compound & space group & system & theory & remark & result & lab value \\
\hline
Y3Cu4In7 & C2/m & - & r2SCAN & - & bare Drude plasma energy 3.45 eV; smallest eigenvalue of the unscreened plasma frequency tensor 3.03 eV; first (lowest) plasmon energy 12.50 eV; localised surface plasmon Q factor (−ε$_1$/ε$_2$) for 633 nm light 0.26; total solar absorptance of an opaque surface 39 %; visible light transmission (VLT) through a 10 nm film 26 % & - \\
F$_5$NiSc & C2/c, no. 15 & - & r2SCAN+U & - & elastic modulus c$_{11}$ 229 GPa; elastic modulus c$_{12}$ 43.9 GPa; elastic modulus c$_{13}$ 71.1 GPa; elastic modulus c$_{22}$ 196 GPa; elastic modulus c$_{23}$ 87.2 GPa; elastic modulus c$_{33}$ 156 GPa & - \\
Ba$_2$HfO$_6$Pu & R-3, no. 148 & - & r2SCAN+U & - & size of the spin moment per plutonium atom with spin-orbit interaction included 3.38 Bohr magnetons; net spin moment with SOC 3.83 μB per formula unit & - \\
RbMoO3(IO3) & Pna21 & Cl on O's site, site 4a at 0.07 0.16 0.56, in equilibrium with the phases into which the crystal would decompose & r2SCAN with HSE06 band edges & further charges may be stable & E$_{form}$ at the VBM (q = +1) -0.23 eV & - \\
C$_{17}$H$_{17}$ClIN$_3$O & Cc, no. 9 & - & r2SCAN+rVV10 & - & electron DOS effective mass 18 m_0; conduction band effective density of states N$_c$ at 300 K 1.9e+21 cm⁻³; energy distance from the lowest conduction band to the next 0.00 eV; hole effective mass m$_p$* 38 m_0; valence-band density-of-states effective mass 14 m_0; N$_v$ at 300 K 1.4e+21 cm⁻³ & - \\
LaCuF5 & C2/c & - & r2SCAN+U & - & energy above the hull (EAH) 101 meV per atom; ρ 4.37 g/cc & - \\
As$_3$TeY$_4$ & Pmmm, no. 47 & - & r2SCAN+rVV10 & - & C$_{abs}$/V of a small sphere in water (400–700 nm) 9.8 μm²/μm³; C$_{abs}$/V of a small sphere in water (700–1350 nm) 10 μm²/μm³ & - \\
Ag5InGa2 & Immm & - & r2SCAN & - & plasma frequency 6.92 eV; RMS Fermi velocity 10.8 ×10⁵ m/s; bulk resistivity × electron mean free path 11.7 ×10⁻¹⁶ Ω m²; smallest intraband plasma frequency 6.76 eV; maximum plasma energy ħω_p 7.21 eV; ρ × λ (best axis) 11.3 ×10⁻¹⁶ Ω m² & - \\
Sc3Hf2Co2 & C2/m & - & r2SCAN & - & product of resistivity and electron mean free path along the least favourable axis 39.9 ×10⁻¹⁶ Ω m² & - \\
BLaNNi(1 1 1) surface & P4/nmm, no. 129 & without spin polarization & r2SCAN & - & surface energy γ 1.1 J/m^2 & - \\
CdHf & P4/nmm, no. 129 & - & vdW-DF2 & - & volume per atom 24 Å³/atom & - \\
InNbO$_3$ & R-3, no. 148 & - & r2SCAN+SOC & The undoped crystal's own electrons and holes change the coefficient by 10 μV/K or more up to 10¹⁸ per cm³ at 900 K, and the second set's often at heavier doping and lower temperature too. Those values hang on the gap, and on giving electrons and holes the same relaxation time. r2SCAN usually makes a gap too narrow. HSE06 gives these bands a gap of 1.53 eV & intrinsic Seebeck coefficient along the a axis at 600 K 504 μV/K; intrinsic Seebeck coefficient along the a axis at 900 K 384 μV/K; S$_c$ (undoped, 600 K) 282 μV/K; S$_c$ (undoped, 900 K) 237 μV/K & - \\
Am$_2$CmN$_3$ & P-3m1, no. 164 & - & r2SCAN & - & size of the spin moment per americium atom with spin-orbit interaction included 5.39 Bohr magnetons; magnitude of the Cm spin magnetic moment with spin-orbit coupling 6.30 Bohr magnetons; size of the spin moment per nitrogen atom with spin-orbit interaction included 0.28 Bohr magnetons; net spin moment with SOC 18.49 μB per formula unit & - \\
CaGeN & P4/nmm, no. 129 & - & HSE06 & - & lowest optical phonon frequency at Γ (imaginary shown as negative) 130.9 cm-1 & - \\
chalcopyrite MgP$_2$Sn & - & [110] axis strained uniaxially by +3.6% & r2SCAN+D3(BJ)-ATM & - & static dielectric constant 11 & - \\
9R polytype of BaIrO$_3$ & R-3m, no. 166 & - & r2SCAN & - & net magnetic moment μ 0.0 μB per atom & BaIrO3 (C2/m): net moment 0.006 μB/atom (a weak ferromagnet's, saturated only at 20 T, at 5 K) \\